{"formula": "Mo6Be2C7 (molybdenum beryllium carbide)", "sg": "R3m", "xc": "PBEsol, quasi-harmonic to first order, at constant pressure, with the electrons' part, if any", "molar heat capacity C_p at 300 K using the PBEsol functional [J/(mol K)]": 243}
{"formula": "B1 MgO", "expt.": "linear thermal expansion coefficient = 10.5 10⁻⁶/K (300 K, handbook value), Grüneisen parameter = 1.523 (periclase), heat capacity = 37.2 J/(mol K) (periclase, 298 K), standard entropy = 26.95 J/(mol K) (298 K, microcrystal)", "xc": "PET-OMAD-S (machine-learned potential)", "average linear CTE at 300 K [×10⁻⁶ K⁻¹]": 11.02, "thermodynamic Grüneisen parameter γ_th at 300 K": 1.615, "isobaric heat capacity at 300 K [J/(mol K)]": 37.94, "standard entropy at 298.15 K [J/(mol K)]": 27.70}
{"formula": "NaH", "sg": "Fm-3m", "case": "at 3 GPa", "expt.": "NaH (Fm-3m) at ambient pressure: linear thermal expansion coefficient = 64 10⁻⁶/K (295 K, quoted from Handbook of Physical Quantities), heat capacity = 36.4 J/(mol K) (298.15 K, evaluated compilation); NaH (cubic, Fm-3m) at ambient pressure: standard entropy = 40 J/(mol K) (298 K)", "xc": "DFT-PBE", "average linear CTE at 300 K [×10⁻⁶ K⁻¹]": 22.85, "thermodynamic Grüneisen parameter γ_th at 300 K": 1.107, "isobaric heat capacity at 300 K [J/(mol K)]": 33.08, "standard entropy at 298.15 K [J/(mol K)]": 34.82}
{"formula": "LiNi3O4 (lithium nickel oxide)", "sg": "Pm-3m", "xc": "a learned potential, quasi-harmonic to first order, at constant pressure, on a structure that the potential relaxed and DFT didn't", "constant-pressure heat capacity at 300 K from a machine-learning potential [J/(mol K)]": 163.2}
{"formula": "Sr2ZnAlGe2", "sg": "P-6m2", "xc": "PET-OMAD, harmonic (on a structure that the potential relaxed and DFT didn't)", "edge ratio ν_high/ν_low of the lowest-lying vibrational band gap predicted by an ML potential (1 for a gapless spectrum)": 1.34, "MLIP zero-point energy E_ZPE [meV/atom]": 28.1, "vibrational entropy at 298 K by a learned potential [J/(mol K)]": 217.8, "harmonic phonon heat capacity at 298 K calculated with a machine-learned potential [J/(mol K)]": 141.6}
{"formula": "Mg4Ni3AgSb4", "sg": "P-43m", "xc": "PET-OMAD-S (machine-learned potential)", "average linear CTE at 300 K [×10⁻⁶ K⁻¹]": 13.74, "thermodynamic Grüneisen parameter γ_th at 300 K": 1.617, "isobaric heat capacity at 300 K [J/(mol K)]": 287.4, "standard entropy at 298.15 K [J/(mol K)]": 398.2}
{"formula": "chalcopyrite ZnGeP2", "sg": "I-42d", "expt.": "linear thermal expansion coefficient = 7.8 10⁻⁶/K (tetragonal, single crystal, along a), heat capacity = 78.4 J/(mol K) (single crystal), standard entropy = 121.4 J/(mol K)", "xc": "PET-OMAD-S (machine-learned potential)", "min. optical phonon freq. at Γ (imag. as negative) [cm⁻¹]": 93.20, "average linear CTE at 300 K [×10⁻⁶ K⁻¹]": 4.681, "thermodynamic Grüneisen parameter γ_th at 300 K": 0.609, "isobaric heat capacity at 300 K [J/(mol K)]": 87.92, "standard entropy at 298.15 K [J/(mol K)]": 107.88}
{"formula": "wurtzite ZnS", "sg": "P63mc", "case": "at 5 GPa", "expt.": "ZnS (phase not stated) at ambient pressure: Grüneisen parameter = 0.76 (298 K); ZnS (sphalerite, F-43m) at ambient pressure: heat capacity = 46 J/(mol K); ZnS (wurtzite 2H, P63mc) at ambient pressure: linear thermal expansion coefficient = 6.2 10⁻⁶/K (298 K, average coefficient)", "xc": "PET-OMAD-S (machine-learned potential)", "min. optical phonon freq. at Γ (imag. as negative) [cm⁻¹]": 62.90, "average linear CTE at 300 K [×10⁻⁶ K⁻¹]": 3.998, "linear thermal expansivity normal to the c-axis at 300 K [×10⁻⁶ K⁻¹]": 1.569, "CTE ∥ c at 300 K [×10⁻⁶ K⁻¹]": 8.855, "thermodynamic Grüneisen parameter γ_th at 300 K": 0.582, "isobaric heat capacity at 300 K [J/(mol K)]": 44.28}
{"formula": "3R-MoS2", "sg": "R3m", "expt.": "MoS2 (molybdenite (C7), P63/mmc): heat capacity = 63.47 J/(mol K) (298 K)", "xc": "r²SCAN+D4, quasi-harmonic to first order, at constant pressure", "r2SCAN isobaric heat capacity at 300 K [J/(mol K)]": 62.7}
{"formula": "fcc ScH2", "xc": "DFT-PBEsol", "min. optical phonon freq. at Γ (imag. as negative) [cm⁻¹]": 1024, "average linear CTE at 300 K [×10⁻⁶ K⁻¹]": 6.086, "thermodynamic Grüneisen parameter γ_th at 300 K": 0.991, "isobaric heat capacity at 300 K [J/(mol K)]": 30.39, "standard entropy at 298.15 K [J/(mol K)]": 28.083}
{"formula": "Co2Ni2BeB4 (cobalt nickel beryllium boride)", "sg": "Immm", "xc": "PBEsol, quasi-harmonic to first order, at constant pressure, with the electrons' part, if any", "molar heat capacity C_p at 300 K using the PBEsol functional [J/(mol K)]": 164.7}
{"formula": "Al1 Ga1 O6 Te1", "sg": "P42nm", "case": "temperature: 300", "xc": "PET-OMAD, anharmonic (SCPH), at 300 K, on a structure that the potential relaxed and DFT didn't", "V(300 K) from SCPH with an ML potential [Å3/atom]": 10.45, "vibrational entropy at 300 K from SCPH with a machine-learning potential [J/(mol K)]": 137.7}
{"formula": "rock-salt SrS", "expt.": "linear thermal expansion coefficient = 14 10⁻⁶/K (rock salt, 298 K), heat capacity = 48.7 J/(mol K) (298 K), standard entropy = 68.2 J/(mol K) (cubic, 298 K)", "xc": "DFT-PBEsol", "average linear CTE at 300 K [×10⁻⁶ K⁻¹]": 13.33, "thermodynamic Grüneisen parameter γ_th at 300 K": 1.451, "isobaric heat capacity at 300 K [J/(mol K)]": 48.10, "standard entropy at 298.15 K [J/(mol K)]": 67.90}
{"formula": "Be-Pd compound BePd2", "sg": "I4/mmm", "xc": "DFT-PBEsol", "standard entropy at 298.15 K [J/(mol K)]": 83.31}
{"formula": "C1 Ca1 N2", "sg": "R-3m", "expt.": "heat capacity = 83.2 J/(mol K) (F5_1, 298 K), standard entropy = 81.6 J/(mol K) (F5_1, 298 K)", "xc": "DFT (LDA)", "min. optical phonon freq. at Γ (imag. as negative) [cm⁻¹]": 263.0, "isobaric heat capacity at 300 K [J/(mol K)]": 67.92, "standard entropy at 298.15 K [J/(mol K)]": 68.60}
{"formula": "Si-I", "expt.": "Grüneisen parameter = 0.44 (diamond), heat capacity = 20 J/(mol K) (cubic, single crystal), standard entropy = 4.497 cal/(mol K) (diamond, 298 K)", "xc": "DFT-PBEsol", "thermodynamic Grüneisen parameter γ_th at 300 K": 0.412, "isobaric heat capacity at 300 K [J/(mol K)]": 19.98, "standard entropy at 298.15 K [J/(mol K)]": 19.55}
{"formula": "Al2 As1 In1 P2", "sg": "P3m1", "xc": "PET-OMAD-S (machine-learned potential)", "standard entropy at 298.15 K [J/(mol K)]": 166.38}
{"formula": "LiRaI3 (lithium radium iodide)", "sg": "Cmcm", "case": "temperature: 300", "xc": "self-consistent phonons (a learned potential corrected by PBEsol, on DFT's structure as the potential relaxed it when warm)", "lattice vibrational contribution to the free energy at 300 K within SCPH on a PBEsol-corrected potential [meV/atom]": -80.8, "lattice vibrational contribution to the entropy at 300 K within SCPH on a PBEsol-corrected potential [J/(mol K)]": 255.0}
{"formula": "KNaTe (potassium sodium telluride)", "sg": "P4/nmm", "xc": "r²SCAN+rVV10, quasi-harmonic to first order, at constant pressure, with the electrons' part, if any", "r2SCAN isobaric heat capacity at 300 K [J/(mol K)]": 75.6}
{"formula": "AlN", "sg": "F-43m", "expt.": "AlN (P63mc): linear thermal expansion coefficient = 4.2 10⁻⁶/K (293 to 473 K), heat capacity = 30.2 J/(mol K) (ceramic, 300 K), standard entropy = 20.2 J/(mol K) (298.15 K, evaluated compilation)", "xc": "DFT-PBE", "average linear CTE at 300 K [×10⁻⁶ K⁻¹]": 3.331, "thermodynamic Grüneisen parameter γ_th at 300 K": 0.808, "isobaric heat capacity at 300 K [J/(mol K)]": 30.94, "standard entropy at 298.15 K [J/(mol K)]": 20.82}
{"formula": "Rb2Mg2HF5", "sg": "P4/mmm", "xc": "PBEsol, harmonic", "maximum lattice vibrational frequency at the PBEsol level [cm⁻¹]": 1175, "most negative phonon frequency (PBEsol, 0 if no imaginary modes) [cm⁻¹]": 0, "lowest non-acoustic phonon frequency at Γ using the PBEsol functional (negative values denote imaginary modes) [cm⁻¹]": 97, "PBEsol harmonic phonon heat capacity C_V at 298 K [J/(mol K)]": 206}
{"formula": "Ru-Mo-Ni compound Ru2MoNi", "sg": "P-6m2", "xc": "PET-OMAD-S (machine-learned potential)", "standard entropy at 298.15 K [J/(mol K)]": 125.28}
{"formula": "zinc-blende CdSe", "expt.": "CdSe (P63mc): heat capacity = 48.8 J/(mol K) (300 K); CdSe (α, P63mc): standard entropy = 84.1 J/(mol K) (298.15 K, second-law evaluation of vapour pressures, Knudsen torsion effusion)", "xc": "DFT-PBEsol", "thermodynamic Grüneisen parameter γ_th at 300 K": 0.422, "isobaric heat capacity at 300 K [J/(mol K)]": 48.18, "standard entropy at 298.15 K [J/(mol K)]": 86.06}
{"formula": "AlCl3 (aluminum chloride)", "sg": "R-3c", "expt.": "AlCl3 (C2/m): standard entropy = 109.3 J/(mol K) (298.15 K)", "xc": "PET-OMAD-S (machine-learned potential)", "standard entropy at 298.15 K [J/(mol K)]": 111.88}